Q: What does r2SCAN+rVV10 give for C14H9BrOS (P21)?
A: The elastic stiffness C46 is -0.5 GPa.

Task: estimate the DFT-r2SCAN result for Ca2AgIn (P4/mmm).
Answer: EFG tensor eigenvalue Vzz for In 4.78 ×10²¹ V/m², indium electric field gradient (EFG) asymmetry parameter 0.00, abs(CQ) for In 89.2 MHz and frequency of the uppermost In NQR line 14.9 MHz

Task: estimate the DFT-r2SCAN result for Fe8Ag (I4/mmm) (treated as non-magnetic).
Answer: density 9.499 g/cm3 and mean nearest-neighbour (NN) spacing 2.304 Å

Task: estimate the DFT-HSE06 result for double perovskite Pb2FeMoO6 (remark: doubtful).
Answer: calculated band-gap energy 0.00 eV

Task: estimate the DFT-r2SCAN result for Zn(OH)2·H2O (P31c).
Answer: static dielectric constant κ 5.1

Q: What does r2SCAN with HSE06 band edges give for substitutional Li on the Mg site in ordered Mg0.2Zn0.8S (P3m1) (position 1a, x/a = 0, y/b = 0, z/c = 0) (remark: further charges may be stable)?
A: The unpaired-spin count for q = 0 is 1 and the unpaired-spin count for q = -1 is 0.00.

Task: estimate the r2SCAN+rVV10 with HSE06 band edges result for a Te vacancy in InGa2Te3 (C2/m) (4i site, fractional coordinates 0.47, 0, 0.68, growth regime where this defect forms most readily).
Answer: formation energy ΔEf with the Fermi level at the center of the bandgap 1.28 eV

Task: estimate the HSE06 + spin-orbit coupling result for conduction-band electrons in sodium lanthanum sulfate (NaLa(SO4)2) (P-1) (remark: The electrons are so heavy that they may hop rather than move in bands, which the calculation assumes).
Answer: Seebeck coefficient at 900 K and a carrier concentration of 1e+18 cm⁻³ -859 μV/K, Seebeck coefficient at 900 K and a carrier concentration of 1e+19 cm⁻³ -661 μV/K, Seebeck coefficient at 900 K and a carrier concentration of 1e+20 cm⁻³ -462 μV/K and Seebeck coefficient at 900 K and a carrier concentration of 1e+21 cm⁻³ -264 μV/K

Task: estimate the DFT-r2SCAN result for silver(III) oxide (Ag2O3) (Fdd2).
Answer: average vibrational frequency of the silver atoms 194 cm-1 and average vibrational frequency of the oxygen atoms 435 cm-1

Q: What does r2SCAN+rVV10 give for Rb2MoO2S2 (C2/c) (temp. 300 K)?
A: The median phonon mean free path for heat conduction is 9.5 nm, the median velocity of the phonons responsible for heat conduction is 1.6 km s⁻¹ and the median phonon lifetime (heat-carrying modes) is 5.3 ps.

Task: estimate the DFT-r2SCAN result for Ti2RhIrSb2 (Pm).
Answer: distance to the convex hull 0.0 meV atom⁻¹, atomization energy per atom 5.44 eV per atom, density 9.19 g/cm3 and formation energy with SOC -0.931 eV per atom

Task: estimate the r2SCAN with hybrid band edges result for a-La0.7Nb0.3O1.8 on GaN (remark: a learned potential made the glass).
Answer: hole injection barrier 0.629 eV

Q: What does SG4 give for ZnLa3O (Pm-3m) (remark: without LO-TO splitting)?
A: The highest Γ-point phonon frequency is 388 cm-1.

Task: estimate the DFT-r2SCAN result for HfRuRhIn (P-43m) (-1.5% (111) biaxial strain).
Answer: strain energy 9.586 meV atom⁻¹ and mean in-plane stress σ∥ (positive = tensile) -6.107 GPa

As measured, GaN (P63mc) has a defect level above the valence band of 0.29 eV (film, for C, donor level of C on N site, p-type, DLTS) and a defect level above the valence band of 0.29 eV (film, for C, donor level of C on N site, p-type Mg-doped, DLTS). As measured, GaN (cubic, F-43m) has a defect level above the valence band of 215 meV (film, for C, shallow acceptor, C on N site, temperature-dependent photoluminescence).
Task: estimate the DFT-HSE06 result for C on N's site in zinc-blende GaN (F-43m).
Answer: transition level ε(+1/0) measured from the VBM 0.15 eV, transition level ε(+1/0) measured down from the CBM 2.86 eV, transition level ε(0/-1) measured from the VBM 1.08 eV and transition level ε(0/-1) measured down from the CBM 1.92 eV

Q: What does DFT-r2SCAN give for calcium orthoborate (Ca3(BO3)2) (R-3c) (temp. 300 K)?
A: The median phonon mean free path for heat conduction is 1.7 nm, the median velocity of the phonons responsible for heat conduction is 2.7 km s⁻¹ and the median phonon lifetime (heat-carrying modes) is 0.76 ps.

Task: estimate the r2SCAN+rVV10 result for Ba3S4I2 (C2/c).
Answer: calculated minimum direct band gap 2.53 eV and calculated SOC-corrected band gap 2.46 eV

Q: What does r2SCAN+D3(BJ) give for HfV3S3Se5 (P3m1)?
A: The lowest optical-branch frequency at the BZ center (negative for an imaginary mode) is -41.99 cm-1.

Q: What does r2SCAN+rVV10 give for Ba2AuSe (Cmcm)?
A: The average volume per atom is 34.8 Å^3/atom.

Q: What does DFT-PBEsol give for NbRe4 (I4/mmm)?
A: The electronic density of states near the Fermi level (within about 0.2 eV) is 0.888 states/eV per atom, the VRH shear modulus G is 132.4 GPa, the Young's modulus E in the Hill approximation is 351.4 GPa, the c11 is 461.2 GPa, the c12 is 277.1 GPa and the c13 is 275.4 GPa.

Task: estimate the DFT-r2SCAN result for high-temperature monoclinic bismuth phosphate (temp. 300 K).
Answer: ω at 50% κph accumulation (100 nm grains) 62 cm-1 and ω at 90% κph accumulation (100 nm grains) 336 cm-1

Q: What does r2SCAN+rVV10 give for Sr3AsN (Imma) (remark: without LO-TO splitting)?
A: The highest Γ-point phonon frequency is 419 cm-1.

Task: estimate the DFT-r2SCAN result for LaCoSb2(101) (P4/nmm) (4.0 Å thick film).
Answer: work function 4.19 eV

Q: What does DFT-PBEsol give for CaMg3Bi2N6 (P1)?
A: The lowest optical-branch frequency at the BZ center (negative for an imaginary mode) is 93.33 cm-1.

Task: estimate the DFT-r2SCAN result for Hf4PS5 (C2/m).
Answer: elastic stiffness C11 194 GPa, elastic stiffness C12 43.1 GPa, elastic stiffness C13 21.7 GPa, elastic stiffness C22 186 GPa, elastic stiffness C23 63.3 GPa and elastic stiffness C33 130 GPa

Q: What does r2SCAN + spin-orbit coupling give for half-Heusler titanium cobalt antimonide (F-43m) (remark: The undoped crystal's own electrons and holes change the coefficient by 10 μV/K or more up to 10¹⁸ per cm³ at 900 K, and the second set's often at heavier doping and lower temperature too. Those values hang on the gap, and on giving electrons and holes the same relaxation time. HSE06 gives these bands a gap of 1.40 eV)?
A: The undoped Seebeck coefficient at 600 K in the density-of-states scattering model is -60 μV/K and the undoped Seebeck coefficient at 900 K in the density-of-states scattering model is -177 μV/K.

Measurements on Ca2MnO4 (I41/acd) find an ordered moment of 2.6 μB (for Mn, 1.5 K, neutron powder diffraction).
Task: estimate the DFT-HSE06 result for dicalcium manganate (Ca2MnO4) (Pbam).
Answer: maximum absolute site-projected moment within Mn spheres 2.71 Bohr magnetons

Q: What does DFT-r2SCAN give for FeIr3 (Cmmm)?
A: The largest magnetic moment from the spin density integrated over an atomic sphere is 3.26 Bohr magnetons.

Task: estimate the r2SCAN+U shifted to the HSE06 gap result for CaMgCo2F8 (Cmmm).
Answer: real part of the refractive index for E ∥ a at 589 nm 1.47, real part of the refractive index for E ∥ b at 589 nm 1.47 and refractive index for 589 nm light polarised parallel to the c-axis 1.49

Task: estimate the DFT-HSE06 result for O vacancy in Mg5ZnO6 (C2/m) (site 8j at 0.25 0.17 0.25) (remark: further charges may be stable).
Answer: transition level ε(+2/+1) measured from the VBM 2.46 eV, transition level ε(+2/+1) measured down from the CBM 3.04 eV, transition level ε(+1/0) measured from the VBM 3.14 eV and transition level ε(+1/0) measured down from the CBM 2.36 eV

Q: What does DFT-r2SCAN give for Mg4Pd3Pt2 (P-3m1)?
A: The imaginary dielectric function ε2 (interband only) at 0.5 eV is 77, the imaginary dielectric function ε2 (interband only) at 0.75 eV is 55, the imaginary dielectric function ε2 (interband only) at 1 eV is 40, the imaginary dielectric function ε2 (interband only) at 1.25 eV is 23, the imaginary dielectric function ε2 (interband only) at 1.5 eV is 16 and the imaginary dielectric function ε2 (interband only) at 2 eV is 13.

Q: What does DFT-r2SCAN give for YbRu2Ge2 (I4/mmm)?
A: The minimum Ru–Ge interatomic distance is 2.42 Å and the minimum Yb–Ru interatomic distance is 3.25 Å.